eulytine (Bi4Si3O12): theory against experiment

### Grüneisen parameter at 300 K
| source | value | notes |
|---|---|---|
| r2SCAN meta-GGA | 0.57 | calculated |
| measured | 1.88 | 298 K |

### Thermal expansion at 300 K
| source | value | notes |
|---|---|---|
| r2SCAN meta-GGA | 6.2 10⁻⁶/K | calculated |
| measured | 7.09 10⁻⁶/K | ceramic, tape sintered at 900 C |
| measured | 7.07 10⁻⁶/K | single crystal, 300 to 1173 K, mean of measured expansion |

### Lattice constant a
| source | value | notes |
|---|---|---|
| LAK | 10.41 Å | calculated |
| vdW-DF3-opt2 | 10.31 Å | calculated |
| PBE0 | 10.35 Å | calculated |
| DFT-LDA | 10.15 Å | calculated |
| DFT (PBEsol) | 10.28 Å | calculated |
| revPBE | 10.59 Å | calculated |
| DFT (PBE) | 10.46 Å | calculated |
| HSE06 hybrid DFT | 10.36 Å | calculated |
| optB86b-vdW | 10.31 Å | calculated |
| BLYP | 10.61 Å | calculated |
| r²SCAN+D4 | 10.26 Å | calculated |
| MS2 | 10.28 Å | calculated |
| r²SCAN0 | 10.27 Å | calculated |
| r2SCAN meta-GGA | 10.31 Å | calculated |
| measured | 10.3 Å | eulytite, neutron diffraction |
| measured | 10.287 Å | diffraction |

### Band gap
| source | value | notes |
|---|---|---|
| B3LYP | 5.65 eV | calculated |
| BLYP | 3.85 eV | calculated |
| DFT (PBE) | 3.89 eV | calculated |
| r²SCAN+rVV10, corrected for spin-orbit coupling | 3.93 eV | calculated |
| GW (G0W0 from r²SCAN) | 6.15 eV | calculated |
| optB88-vdW | 3.98 eV | calculated |
| DFT-LDA | 3.90 eV | calculated |
| revTPSS | 4.11 eV | calculated |
| r2SCAN meta-GGA | 4.57 eV | calculated |
| HSE06+D3 | 5.42 eV | calculated |
| rVV10 | 3.76 eV | calculated |
| HSE06 hybrid DFT | 5.33 eV | calculated |
| DFT (PBEsol) | 3.97 eV | calculated |
| PBE0 | 6.11 eV | calculated |
| measured | 4.35 eV | optical gap, single crystal, transmission cut-off wavelength |

### Static dielectric constant
| source | value | notes |
|---|---|---|
| r²SCAN+D4 | 15.7 | calculated |
| HSE06 hybrid DFT | 14.5 | calculated |
| r²SCAN+D3 | 15.7 | calculated |
| DFT (PBE) | 16.5 | calculated |
| PBE0 | 14.5 | calculated |
| revPBE+D3 | 17 | calculated |
| revPBE | 16.1 | calculated |
| r²SCANh | 15 | calculated |
| DFT-LDA | 16.1 | calculated |
| r2SCAN meta-GGA | 15.6 | calculated |
| B3LYP | 14.4 | calculated |
| DFT (PBEsol) | 16.5 | calculated |
| r²SCAN+rVV10 | 15.8 | calculated |
| RPBE | 15.9 | calculated |
| measured | 13.7 | eulytite, single crystal, 298 K |
| measured | 13.3 | ceramic, at 15 GHz, tape sintered at 900 C |

### Volume
| source | value | notes |
|---|---|---|
| revPBE | 15.61 Å³/atom | calculated |
| HSE06 hybrid DFT | 14.62 Å³/atom | calculated |
| HSEsol | 14.1 Å³/atom | calculated |
| MS2 | 14.29 Å³/atom | calculated |
| revPBE+D3 | 14.39 Å³/atom | calculated |
| BLYP | 15.73 Å³/atom | calculated |
| DFT (PBE) | 14.92 Å³/atom | calculated |
| optB88-vdW | 14.56 Å³/atom | calculated |
| DFT-LDA | 13.77 Å³/atom | calculated |
| PBE0 | 14.6 Å³/atom | calculated |
| r²SCAN0 | 14.26 Å³/atom | calculated |
| DFT (PBEsol) | 14.3 Å³/atom | calculated |
| r2SCAN meta-GGA | 14.42 Å³/atom | calculated |
| AM05 | 14.57 Å³/atom | calculated |
| measured | 14.28 Å³/atom | diffraction |
| measured | 14.32 Å³/atom | diffraction |

### Lattice thermal conductivity at 300 K
| source | value | notes |
|---|---|---|
| r2SCAN meta-GGA | 2.5 W/(m K) | calculated |
| measured | 2.82 W/(m K) | thermal conductivity, ceramic, tape sintered at 900 C |
| measured | 3.29 W/(m K) | thermal conductivity, single crystal, 298 K, thermal diffusivity and specific heat |

### Density
| source | value | notes |
|---|---|---|
| r²SCAN+rVV10 | 6.87 g/cm³ | calculated |
| DFT (PBEsol) | 6.774 g/cm³ | calculated |
| r2SCAN meta-GGA | 6.74 g/cm³ | calculated |
| HSE06 hybrid DFT | 6.65 g/cm³ | calculated |
| measured | 6.6 g/cm³ | eulytite, 298 K |
| measured | 6.8 g/cm³ | single crystal |
| measured | 6.76 g/cm³ | eulytite, calculated from X-ray cell |

### Heat capacity at 300 K
| source | value | notes |
|---|---|---|
| r2SCAN meta-GGA | 345.8 J/(K mol Bi4Si3O12) | calculated |
| measured | 354.7 J/(mol K) | heat capacity, single crystal, 298 K |